The electron affinity of iridium is 1.56 eV.

Platinum has an electron affinity of 2.13 eV.

What is the electron affinity of gold? It is 2.31 eV.

What is the electron affinity of mercury? It is zero or negative, since the atom doesn't bind an extra electron.

The electron affinity of thallium is 0.32 eV.

The element lead has an electron affinity of 0.36 eV.